Simulation summary

C₂₄H₃₆N₂O₆S₂ [P-1] / r2SCAN+rVV10 shifted to the HSE06 gap / photon energy hν at the 1 per micron onset of direct absorption 2.95 eV / theoretical blueshift of the absorption onset from the bandgap 0.01 eV / photon energy hν at the 10 per micron onset of direct absorption 2.95 eV / optical absorption coefficient for vertical transitions at a wavelength of 589 nm 0.00 per μm / ideal PCE at 0.5 μm absorber thickness (direct transitions only) 2.5 %
samarium molybdenum oxide (Sm₆MoO₁₂) [R-3], (0001) slab / DFT-r2SCAN (remark: 4f levels left out) / E_vac − E_VBM 5.81 eV
6H-Ba₃HoRu₂O₉ / DFT-HSE06 / electronic part of the relative permittivity (ε_el) 5.60 / index of refraction 2.37 / birefringence 0.513 / sub-gap reflectivity R 0.165 / electronic polarizability 31.5 Å³ per formula unit
Y₂IrPd intermetallic [P4/mmm] / DFT-r2SCAN / EFG tensor eigenvalue V_zz for Y -3.54 ×10²¹ V/m² / quadrupole asymmetry parameter for yttrium 0.81 / EFG tensor eigenvalue V_zz for Pd 1.12 ×10²¹ V/m² / quadrupole asymmetry parameter for palladium 0.00 / Pd quadrupolar coupling constant C_Q (absolute value) 17.9 MHz / highest-frequency Pd NQR line 5.36 MHz
trigonal CaMg₂Bi₂(0001) grown on cubic Rb₂PtCl₆(111) / r2SCAN+rVV10 with HSE06 band edges / VBM of CaMg₂Bi₂ relative to Rb₂PtCl₆ 2.73 eV / CBM of CaMg₂Bi₂ relative to Rb₂PtCl₆ 0.290 eV
europium tin fluoride (EuSnF₇) [P2₁] / DFT-r2SCAN / minimum Sn–F interatomic distance 1.96 angstrom / minimum Eu–F interatomic distance 2.21 angstrom
K1 O6 S1 V1 [P2₁2₁2₁] / DFT-r2SCAN / mean phonon frequency ⟨ω⟩ for K atoms 106 1/cm / mean phonon frequency ⟨ω⟩ for V atoms 374 1/cm / mean phonon frequency ⟨ω⟩ for S atoms 668 1/cm / mean phonon frequency ⟨ω⟩ for O atoms 486 1/cm
Zr2RuAg [P4/mmm] / DFT-r2SCAN / average partial charge on zirconium by Bader partitioning 1.43 e / average partial charge on ruthenium by Bader partitioning -1.71 e / average partial charge on silver by Bader partitioning -1.14 e
barium calcium uranium oxide (Ba₂CaUO₆) [C2/m] / DFT-r2SCAN / hole effective mass m_h* at 12° from the (100) normal 2.1 m_0 / hole effective mass along [010] 3.5 m_0 / m_h at 12° to [001] 3.9 m_0
Na2PaS3 [C2/m] / r2SCAN shifted to the HSE06 gap / long-wavelength index of refraction 2.13 / electronic part of the relative permittivity (ε_el) 4.56 / n(589 nm) 2.26 / long-wavelength Δn 0.105 / optical anisotropy Δn (589 nm) 0.130 / photon energy hν at the 1 per micron onset of direct absorption 2.23 eV
Rh₂TiGa intermetallic [I4/mmm] / DFT-r2SCAN / ε_2 at 3 eV excluding the intraband (Drude) term 27 / ε_2 at 5 eV excluding the intraband (Drude) term 11
Cr₂Ru₃Rh₃Zn₄ intermetallic [Pmmm], superlattice period 1 + 1 / DFT-PBEsol / total magnetic moment per atom 0.16 μB/atom
M-YNbO₄, -0.75% equibiaxial strain in (010) / DFT-PBEsol / cell volume per atom 12.0 Å^3/atom; vs observed: unstrained YNbO4 (C2/c): volume 12.22 Å³/atom (diffraction)
KRbCdZn2Se4 [Cm] / DFT-r2SCAN (remark: without LO-TO splitting) / highest-frequency Γ mode without LO–TO splitting 231 1/cm
chromium chloride (CrCl₃) [C2/m] / DFT-PBE / Cr spin moment 2.66 μB; vs observed: CrCl3 (vacancy-ordered CdCl2 type): ordered moment 3 μB (for Cr)
iron silicide (FeSi₂) [P4/mmm] / DFT-r2SCAN / theoretical VBM–CBM gap 0.00 eV; vs observed: FeSi2 (β, orthorhombic, Cmce): band gap 0.87 eV (298 K, direct)
palladium germanide (Pd₂Ge₃) [Pnma] / DFT-r2SCAN / number of electrons in occupied 4d states per Pd atom 9.2 / DOS-weighted average of E − E_F over occupied Pd 4d states -3.97 eV / number of electrons in occupied 4s states per Ge atom 1.5 / DOS-weighted average of E − E_F over occupied Ge 4s states -8.46 eV / number of electrons in occupied 4p states per Ge atom 2.5 / DOS-weighted average of E − E_F over occupied Ge 4p states -3.49 eV
zinc telluride (ZnTe), Crᵢ / DD-RSH-CAM / emission bandwidth at 300 K for electron capture by a center of charge +2 0.27 eV
erbium ruthenium germanide (Er₂Ru₃Ge₅) [Ibam] / DFT-r2SCAN / R(450 nm) 44 % / R(550 nm) 45 % / R(633 nm) 43 % / R(650 nm) 44 %
Ga1 P2 S3 Y6 [C2/m] / DFT-r2SCAN / number of electrons in occupied 4d states per Y atom 2.0 / number of electrons in occupied 4s states per Ga atom 1.2 / DOS-weighted average of E − E_F over occupied Ga 4s states -6.05 eV / number of electrons in occupied 4p states per Ga atom 2.4 / DOS-weighted average of E − E_F over occupied Ga 4p states -1.15 eV / number of electrons in occupied 3p states per P atom 4.0
Mg2Ni6C [P4/mmm] / DFT-r2SCAN / EFG tensor eigenvalue V_zz for Mg 0.05 ×10²¹ V/m² / quadrupole asymmetry parameter for magnesium 0.00 / Mg quadrupolar coupling constant C_Q (absolute value) 0.247 MHz / highest-frequency Mg NQR line 0.074 MHz / EFG tensor eigenvalue V_zz for C 0.19 ×10²¹ V/m² / quadrupole asymmetry parameter for carbon 0.00
ordered HgTe₀.₅S₀.₅ [R3m] / r2SCAN+rVV10 / ρ 7.75 g/cm3 / decomposition energy ΔE_d (compound minus competing phases) 65 meV/atom / cohesion energy 1.90 eV per atom / DOS at the Fermi level 0.04 per eV per atom
gold zinc silicide (Au₈Zn₂Si) [Cm] / DFT-r2SCAN / theoretical fundamental gap including spin–orbit effects 0.00 eV
In4PAs2Sb [P-4m2] / DFT (LDA) / elastic tensor component C44 35.50 GPa / ν_H 0.304 / Vickers hardness (empirical model) 4.061 GPa / longitudinal wave speed c_L in a polycrystal 4.109 km s⁻¹ / transverse sound velocity v_t of the polycrystalline aggregate 2.180 km s⁻¹ / Debye temperature from elastic constants 239.0 K